Simulation summary

With r2SCAN, we obtain for TiNb2V (P4/mmm) a ηQ(V) of 0.00, a magnitude of the V quadrupole coupling constant of 0.247 MHz and a highest-frequency V NQR line of 0.053 MHz. Calculations on wurtzite Ge0.5Si0.5 (P6_3mc) (temperature: 300) with PBEsol yield a κ_lat,c (300 K, BTE, PBEsol) of 81.95 W/mK. With r2SCAN+U, we obtain for Mn7F16 (R-3) an average Bader volume of Mn of 9.4 Å³ and an average Bader volume of F of 14.0 Å³. With r2SCAN, we obtain for Y6MgNi2 (Immm) a resistivity–mean free path product along the worst axis of 34.1 ×10⁻¹⁶ Ω m². With r2SCAN+rVV10 and r2SCAN, we obtain for orthorhombic ZnCl2 (remark: signs depend on the cell's orientation) an e15 component of the piezoelectric stress tensor of -0.12 C m⁻², an e24 component of the piezoelectric stress tensor of -0.10 C m⁻², an e31 component of the piezoelectric stress tensor of -0.05 C m⁻², an e32 component of the piezoelectric stress tensor of -0.15 C m⁻² and an e33 component of the piezoelectric stress tensor of 0.27 C m⁻². Calculations on Ag3InSb2 (I4/mmm) with HSE06 yield an average volume per atom of 24.0 Å3/atom. Calculations on LaYCo2Si2 (P4mm) with r2SCAN yield a Co–Si nearest-neighbor distance of 2.33 Å, an Y–Co nearest-neighbor distance of 2.86 Å and a La–Co nearest-neighbor distance of 3.04 Å. With GW (G0W0@PBE), we obtain for rock-salt NaH a computed electronic band gap of 6.12 eV. With r2SCAN, we obtain for HfTi2N(100) (Cmmm) (d_slab = 6.8 Å) a WF of 4.17 eV. Calculations on Ag2Al(100) (P4/nmm) (d_slab = 10.0 Å) with AM05 (remark: doubtful) yield a DOS near EF (about ±0.2 eV) of 0.358 states/eV per atom. Calculations on Fe2Ni (C2/m) with r2SCAN (remark: metallic, and in good metals electrons carry most of the heat) yield a bulk-to-shear modulus ratio of 3.57, a longitudinal elastic wave velocity (vl) of 5.55 km/s, a transverse wave speed cT of 2.50 km/s, a mean sound speed of 2.82 km/s, a ΘD of 373 K and a glass limit of κ_lat of 1.2 W/mK. In experiments on Fe2Ni (alloy, Fm-3m), the Debye temperature is 372.7 K (from elastic constants, from ultrasonic elastic constants at 298 K). With r2SCAN, we obtain for MoPdAg2 (P2/m) a computed electronic band gap of 0.00 eV. Calculations on La2Fe5Co12 (R-3m) with r2SCAN yield a DOS at EF of 0.81 per eV per atom. Calculations on Na3SbS3 (P2_13) with r2SCAN+rVV10 yield a modulus of rigidity of 15 GPa and a Young's modulus of 38 GPa. With r2SCAN with HSE06 band edges, we obtain for C on N's site in In2AlN3 (Cmc21) (site 8b at 0.15 0.18 0.6) a transition level ε(0/-) measured from the VBM of 1.24 eV and a transition level ε(0/-) measured down from the CBM of 0.82 eV. With r2SCAN, we obtain for V2Ni8As (C2/m) a V–Ni nearest-neighbor distance of 2.42 Å, a closest Ni–Ni contact distance of 2.45 Å and a Ni–As nearest-neighbor distance of 2.46 Å. With r2SCAN+U, we obtain for Ti2O2F3 (Cc) a stiffness matrix element C46 of -14.3 GPa. Calculations on Cr3GaHfSe8 (R3m) (spins parallel) with LDA yield an average volume per atom of 20.9 Å3/atom. Calculations on Er3Fe4Ge4 (Immm) with r2SCAN yield a 4p orbital population per Ge atom (occupied states) of 3.2 and a centroid of the occupied Ge 4p PDOS (EF = 0) of -3.12 eV. Calculations on Sc3MoO6(21-31) (R-3) with r2SCAN yield a VBM depth below vacuum of 3.68 eV. Calculations on Cu6TaNbS8 (P-4m2) with r2SCAN yield a phonon cut-off frequency ν_max of 441 cm-1, a highest long-wavelength LO phonon frequency ωLO of 440 cm-1, a ⟨ωph⟩ of 209 cm-1, an equivalent Debye temperature for the first phonon frequency moment of 400 K, a maximum phonon gap of 140 cm-1 and a ZPE of 38.8 meV per atom. With LDA (VWN), we obtain for LaNiO2 (P4/mmm) (-1% biaxial strain in the (100) plane) a total magnetic moment per atom of 0.00 Bohr magnetons per atom. With r2SCAN+rVV10, we obtain for a neutral Pt interstitial in Pt3S2Se2Te2 (C2/m) (27-atom cell, from the pure elements) a ΔEf of 1.26 eV. Calculations on Fe5CoNi4 (P4/mmm) with HSE06 yield a total magnetic moment per atom of 1.97 Bohr magnetons per atom.